[PBEsol, fully quasi-harmonic] LaPdGe2 (Cmcm): average linear CTE at 300 K from full quasi-harmonic PBEsol calculations = 12.0 ×10⁻⁶ K⁻¹
[PBEsol on HSE06 bands + SOC] AlBPSb (P3m1), +2.4% uniaxial strain along [0001]: mean mobility of electrons over crystal directions at 300 K = 687.3 cm² V⁻¹ s⁻¹, electron mobility parallel to the applied stress at 300 K = 932.7 cm² V⁻¹ s⁻¹, average electron mobility perpendicular to the stress at 300 K = 564.7 cm² V⁻¹ s⁻¹, p-type carrier mobility at 300 K (orientational average) = 1157 cm² V⁻¹ s⁻¹, μp (∥ stress, 300 K) = 368.2 cm² V⁻¹ s⁻¹, 300 K mobility of holes averaged over directions perpendicular to the stress = 1552 cm² V⁻¹ s⁻¹
[MS2] GaP, (110) slab, 7.8 Å film: VBM depth below vacuum = 5.7 eV; vs observed: surface ionisation energy = 6.01 eV ((110) face)
[DFT (r2SCAN)] ScPdB (F-43m): density = 6.11 g/cc, E_compound − E_competing phases = 618 meV per atom, cohesive energy per atom = 5.05 eV atom⁻¹, DOS at EF = 1.27 per eV per atom
[r2SCAN+rVV10] Ba4CaCdBi4 (I222): total magnetic moment per atom = 0.0 Bohr magnetons per atom
[DFT (PBE)] TlBF4 (I41/amd): density = 4.86 g/cc, E_compound − E_competing phases = 9 meV per atom, cohesive energy per atom = 4.79 eV atom⁻¹
[DFT (PBE)] SrSi2 (P6/mmm), wavelength: 800, thickness: 10: chroma √(a*² + b*²) = 19, planar-surface αs = 37 %, visible light transmittance of a film 10 nm thick = 61 %, width of the energy window where the principal components of Re ε differ in sign = 0.01 eV, polarization contrast in reflectance at 800 nm = 30 points
[hybrid DFT (HSE06)] Cs3BiO4 (I-42m): calculated smallest direct band-gap energy Eg,dir = 3.43 eV
[GW (G₀W₀@PBE)] BeZnS2 (P3m1), +3% uniaxial strain along [0001], other dimensions held: calculated Eg (direct) = 4.245 eV
[DFT (r2SCAN)] LuAlF6 (R-3): ε_inf = 1.98, frequency of the lowest Γ-point optical mode = 84 cm-1, highest zone-centre phonon wavenumber with the longitudinal-optical (LO) correction = 714 cm-1
[DFT (r2SCAN)] CsNpF6 (R-3) (remark: the magnetic order is undecided): total magnetic moment per atom = 0.2 Bohr magnetons per atom
[DFT (r2SCAN)] AlCu (R-3m): phonon-limited basal-plane resistivity at 300 K = 5.308 micro-ohm cm, ρc (phonon-limited, 300 K) = 6.094 micro-ohm cm, dimensionless electron–phonon coupling λel-ph = 0.308, electron mean free path at 300 K = 15.90 nm; vs observed: AlCu (C2/m): resistivity = 8.7 μΩ cm (295 K); AlCu (body-centered orthorhombic): resistivity = 11.4 μΩ cm
[r2SCAN+rVV10] Cs2TeAt6 (Fm-3m): total magnetic moment per atom = 0.0 Bohr magnetons per atom
[LAK] TiO2 (Pnma) (remark: doubtful: it includes the strain energy of another functional's geometry): energy relative to anatase = 88.09 meV per atom
[r2SCAN+U] KFePdF6 (Imma): maximum local magnetic moment = 4.06 μB, Js = 0.24 T, energy of the lowest non-ferromagnetic order relative to the ferromagnetic state = -61.2 meV per magnetic atom
[EAM (force field)] alpha-Ti (P63/mmc): lowest ω_opt(Γ) (< 0 if imaginary) = 119.3 cm-1
[hybrid DFT (HSE06)] LiLuAu2Cl6 (P-1): calculated smallest direct band-gap energy Eg,dir = 3.48 eV
[PET-OMAD-S (machine-learned potential)] BaMg2P2 (P-3m1): ΔEf = -0.9 eV atom⁻¹
[DFT (r2SCAN)] LuAuSn (F-43m): ΔEf = -0.9 eV atom⁻¹
[hybrid DFT (HSE06)] NaScS2 (P63/mmc): calculated bandgap energy = 2.7 eV
[DFT (r2SCAN)] Re4Ga5Si3 (P4mm): volume per atom = 14 A^3/atom
[PBE+D3(BJ)] TiSn3Se8 (P2/m), two-dimensional structure, 1 layer: energy of cleavage = 0.4 J m⁻²
[r2SCAN, from the optical spectrum] MgZn2-type Na2Ba, wavelength: 633, thickness: 10: intraband plasma frequency = 2.24 eV
[DFT (r2SCAN)] Zr5Al3 (I4/mcm): compression modulus = 107 GPa
[DFT (PBEsol)] Pd2GaAl2 (P-3m1), wavelength: 633, thickness: 10: minimum ħω_p over polarizations = 4.70 eV, principal plasma energy ratio ħω_p,mid/ħω_p,max = 1, reflectance at 633 nm = 58 %, LSPR quality factor −ε′/ε″ (λ = 633 nm) = 0.22, lightness index L* = 77, colour coordinate a* = 2
[RPBE] D022 VAl3, +3% biaxial strain in the (001) plane, other dimensions held: average band velocity magnitude at EF = 2.072 10⁵ m/s
[DFT (PBE)] NiCu2Zn (P4/mmm): modulus of rigidity = 62 GPa, modulus of elasticity in tension = 164 GPa
[r2SCAN+rVV10] KCuSe (P63/mmc): density = 4.27 g/cc, E_compound − E_competing phases = 11 meV per atom, cohesive energy per atom = 3.39 eV atom⁻¹
[r2SCAN+rVV10] SrB2O4 (R-3): density = 3.07 g/cc, E_compound − E_competing phases = 82 meV per atom, cohesive energy per atom = 6.60 eV atom⁻¹
[DFT (r2SCAN)] SrRe2P2 (I4/mmm): planar-surface αs = 46 %, LSPR quality factor −ε′/ε″ (λ = 532 nm) = 0.31, reflectance at 532 nm = 48 %, visible light transmittance of a film 10 nm thick = 39 %
[DFT (PBEsol)] AlSb, at 4 GPa (remark: without LO-TO splitting): highest-frequency Γ mode without LO–TO splitting = 336 cm-1; vs observed: AlSb (F-43m) at ambient pressure: highest zone-centre phonon = 319 cm⁻¹ (infrared reststrahlen reflectivity)
[DFT (PBE)] Mn2TeO6 (P-31c): volume per atom = 11 A^3/atom